First ionization potential
- Ra: 5.28 eV
- Te: 9.01 eV
- Ca: 6.11 eV
- K: 4.34 eV
- Rn: 10.75 eV
- Sc: 6.56 eV
- Ba: 5.21 eV
- Gd: 6.15 eV
- Nd: 5.53 eV
- Hg: 10.44 eV